Simulation summary

[HSE06 hybrid DFT] NdRuAsO in P4/nmm, holes in the valence band: Seebeck coefficient at 600 K (doping 1e+18 per cm³) = 2 μV/K, Seebeck coefficient at 600 K (doping 1e+19 per cm³) = 2 μV/K, Seebeck coefficient at 600 K (doping 1e+20 per cm³) = 2 μV/K, Seebeck coefficient at 600 K (doping 1e+21 per cm³) = 1 μV/K
[vdW-DF2] In2Al4As3Bi3 in P3m1: elastic constant C44 = 17.02 GPa, Poisson's ratio (Hill average) = 0.276, longitudinal speed of sound in a polycrystal = 3.461 km/s, transverse speed of sound in a polycrystal = 1.924 km/s, elastic Debye temperature = 199.4 K
[PET-OMAD-S (machine-learned potential)] RuNiCu in Imm2, under uniaxial strain of +1.6% in the [010] direction: volume = 11.8 Å³ per atom
[r2SCAN meta-GGA] Ni9IrGe2 in P4/mmm: volume = 11.3 Å³ per atom
[SevenNet-0 (machine-learned potential)] HfAg8 in I4/mmm: elastic constant C44 = 28.10 GPa, Poisson's ratio (Hill average) = 0.398, longitudinal speed of sound in a polycrystal = 3.371 km/s, transverse speed of sound in a polycrystal = 1.386 km/s, elastic Debye temperature = 177.3 K
[r2SCAN + spin-orbit coupling] Ag2BeGeO4 in I-4 (remark: The undoped crystal's own electrons and holes change the coefficient by 10 μV/K or more up to 10¹⁹ per cm³ at 900 K, and the second set's often at heavier doping and lower temperature too. Those values, of which some even have their sign reversed, hang on the gap, and on giving electrons and holes the same relaxation time. r2SCAN usually makes a gap too narrow. HSE06 gives these bands a gap of 2.16 eV): undoped conductivity over relaxation time (a, 600 K) = 0.0011 ×10¹⁸ per Ω m s, undoped conductivity over relaxation time (a, 900 K) = 0.048 ×10¹⁸ per Ω m s, undoped conductivity over relaxation time (c, 600 K) = 0.00095 ×10¹⁸ per Ω m s, undoped conductivity over relaxation time (c, 900 K) = 0.042 ×10¹⁸ per Ω m s
[PBE0] zircon (ZrSiO4): isotropic shear modulus = 108 GPa, isotropic Young's modulus = 279 GPa, isotropic Poisson's ratio = 0.297, elastic constant C11 = 418 GPa, elastic constant C12 = 66.7 GPa, elastic constant C13 = 157 GPa [measured: shear modulus 109 GPa (zircon, single crystal, 298 K, isotropic average, nonmetamict), Young's modulus 165 GPa (zircon, ceramic, 298 K), Poisson's ratio 0.25 (zircon, 298 K), C11 431.4 GPa (zircon, 293 K, resonant ultrasound spectroscopy), C12 70.3 GPa (zircon), C13 149 GPa (zircon, single crystal, 298 K, nonmetamict)]
[r2SCAN+rVV10] Na2SnSe3 in P21/c: elongation of the equilibrium shape = 1.23, flatness of the equilibrium shape = 1.17, share of the equilibrium shape on its main form of face = 34 %, mean surface energy of the equilibrium shape = 0.312 J/m², formation energy of a 5 nm particle = -0.848 eV per atom, sphericity of the equilibrium shape = 0.87
[r2SCAN meta-GGA] Au3AsS3 in R3c: mean phonon frequency (Au) = 72 cm-1, mean phonon frequency (As) = 160 cm-1, mean phonon frequency (S) = 286 cm-1
[r2SCAN meta-GGA] YZn2Al3 in C2/m: states at the Fermi level = 0.34 per eV per atom
[OFR2] rutile ZnF2 in P42/mnm: isotropic shear modulus = 29.4 GPa, isotropic Young's modulus = 81.3 GPa, isotropic Poisson's ratio = 0.383, elastic constant C11 = 122 GPa, elastic constant C12 = 109 GPa, elastic constant C13 = 99.6 GPa [measured: shear modulus 39.37 GPa (rutile, 296 K, Hill average from single-crystal elastic constants, ultrasonic pulse), Poisson's ratio 0.341 (rutile, 298 K, Hill average of single-crystal constants, ultrasonic pulse), C11 125.5 GPa, C12 91.8 GPa, C13 83 GPa]
[r2SCAN meta-GGA] ordered ZnSnSe0.5Te1.5 in R3m: density of states within about 0.2 eV of the Fermi level = 0.135 states/eV per atom
[r2SCAN meta-GGA] NdCo2In in Pmma (remark: 4f moments left out): log moment slope with log volume = 0.79, hydrostatic bulk modulus = 80.6 GPa
[HSE12] Pd3Bi in Pmma, (100) surface plane, slab thickness = 7.0 Å: density of states within about 0.2 eV of the Fermi level = 0.349 states/eV per atom
[HSE06 hybrid DFT] ordered InCl0.6I0.4 in C2/m, (010) surface plane, slab thickness = 7.2 Å (remark: doubtful: the cell's symmetry or starting geometry may have kept it from a lower structure): surface electron affinity = 3.61 eV
[DFT (PBEsol)] Sc2IrCrO8 in Cmmm: energy of formation = -2.18 eV per atom
[evGW0@r2SCAN] SrPtO3 in P6322: calculated band gap = 4.58 eV
[r2SCAN+rVV10] W3Te4Se2 in P3m1: energy above hull = 61 meV/atom, cohesive energy = 4.73 eV/atom, density = 9.14 g/cm³, formation energy with spin-orbit coupling = -0.191 eV/atom
[r2SCAN meta-GGA] TlTiO(PO4) in Pnna: energy above hull = 0.0 meV/atom, cohesive energy = 5.61 eV/atom, density = 5.45 g/cm³, formation energy with spin-orbit coupling = -2.540 eV/atom [measured: TlTiO(PO4) (Pna21): density 5.41 g/cm³ (single crystal)]
[r2SCAN+rVV10] C6H4O2NCl in P-1: electrons per atom (filled shells, N 2p) = 3.5, band centre from the valence band top (filled shells, N 2p) = -3.89 eV, electrons per atom (filled shells, Cl 3p) = 5.0, band centre from the valence band top (filled shells, Cl 3p) = -2.56 eV
[r2SCAN+rVV10] Ba3SrBi2S in Immm: elastic constant (C11) = 73.9 GPa, elastic constant (C12) = 6.0 GPa, elastic constant (C13) = 14.9 GPa, elastic constant (C22) = 80.2 GPa, elastic constant (C23) = 9.6 GPa, elastic constant (C33) = 70.7 GPa
[r2SCAN + spin-orbit coupling] Pd5GaAs in P4/mmm, conduction electrons (remark: The undoped crystal's own electrons and holes change the coefficient by 10 μV/K or more up to 10²¹ per cm³ at 300 K, up to 10²¹ at 600 K and up to 10²¹ at 900 K, and the second set's often at heavier doping and lower temperature too. Those values, of which some even have their sign reversed, hang on the overlap, and on giving electrons and holes the same relaxation time. r2SCAN can close a real gap): Seebeck coefficient at 900 K (doping 1e+18 per cm³) = 9 μV/K, Seebeck coefficient at 900 K (doping 1e+19 per cm³) = 9 μV/K, Seebeck coefficient at 900 K (doping 1e+20 per cm³) = 8 μV/K, Seebeck coefficient at 900 K (doping 1e+21 per cm³) = -3 μV/K
[r2SCAN meta-GGA] beta-Bi2O3: volume = 17.3 Å³ per atom [measured: volume 16.91 Å³/atom (diffraction)]
[TASK] B1 ZnO: mean electron mass = 0.24 electron masses [measured: ZnO (P63mc): electron mass 0.24 mₑ]
[DFT (PBEsol)] HfMoNi6 in P-6m2: bulk modulus = 229 GPa
[r2SCAN meta-GGA] Ti6ZnGa in Pm-3: volume = 16.0 Å³ per atom
[DFT (PBEsol)] Ti4Ru in R-3m: bulk modulus = 151 GPa
[r2SCAN meta-GGA] Hf3Ti3NiSb2 in P-62m: energy of formation = -0.48 eV per atom
[r2SCAN meta-GGA] quadruple perovskite YCu3Fe4O12 in Im-3, (310) surface plane: surface energy = 1.37 J/m²
[r2SCAN meta-GGA] BaHfOS2 in P4/mmm: field gradient Vzz (Ba) = 3.19 ×10²¹ V/m², field gradient's asymmetry (Ba) = 0.00, quadrupole coupling size (Ba) = 18.2 MHz, highest NQR line (Ba) = 9.09 MHz, field gradient Vzz (Hf) = -60.6 ×10²¹ V/m², field gradient's asymmetry (Hf) = 0.00
[r2SCAN + spin-orbit coupling] ordered LiInTe0.5Se1.5 in C2: valence split off energy = 0.52 eV, valence spin splitting = 0.00 meV, valence spin splitting coefficient α = 0.20 eV Å, conduction spin splitting = 0.00 meV, conduction spin splitting coefficient α = 0.24 eV Å
[r2SCAN meta-GGA] ordered Sc2Sn0.5Ge0.5N in P-6m2: bulk modulus = 124 GPa